For argon (Ar), the ionization energy is 15.76 eV.

The ionization energy of the thallium (Tl) atom is 6.11 eV.

Sodium (Na) has an ionization energy of 5.14 eV.

The ionization energy of rubidium (Rb) is 4.18 eV.

In the gas phase, beryllium (Be) has an ionization energy of 9.32 eV as a free atom.

The element hydrogen (H) has an ionization energy of 13.60 eV.